First-principles data

compound  space group  case  theory  result  experiment
Mg4GeSe3S2  Cm  -  HSE06  me* 0.14 m₀  -
CoAl (110)/MgF2 (101) interface  -  -  r²SCAN+rVV10  interfacial separation 2.11 Å  -
TaMn2Ni9  P4/mmm  -  r2SCAN  C11 291 GPa; C12 161 GPa; C13 159 GPa; C33 281 GPa; C44 141 GPa; C66 140 GPa  -
monoclinic HfMo2O8  C2/c  (001) in-plane biaxial strain of +2%  PBEsol  strain-induced change in total energy 5.920 meV atom⁻¹; mean in-plane stress σ∥ (positive = tensile) 3.547 GPa  -
α-CsCl  -  -  PBEsol  atomic volume 33.7 Å³/atom  volume 35.04 Å³/atom (diffraction)
chalcopyrite BeSiAs2  -  (116) surface plane  r²SCAN+rVV10  E_surf 1.29 J m⁻²  -
MgCN2  P63/mmc  negative charge carriers (e⁻)  r²SCAN + spin-orbit coupling  Seebeck coefficient α for a doping density of 1e+18/cm³ at 300 K -579 uV/K; Seebeck coefficient α for a doping density of 1e+19/cm³ at 300 K -381 uV/K; Seebeck coefficient α for a doping density of 1e+20/cm³ at 300 K -193 uV/K; Seebeck coefficient α for a doping density of 1e+21/cm³ at 300 K -60 uV/K  -
MnIrCuGa  F-43m  -  r2SCAN  max. atomic-sphere spin moment ms 3.71 μB  -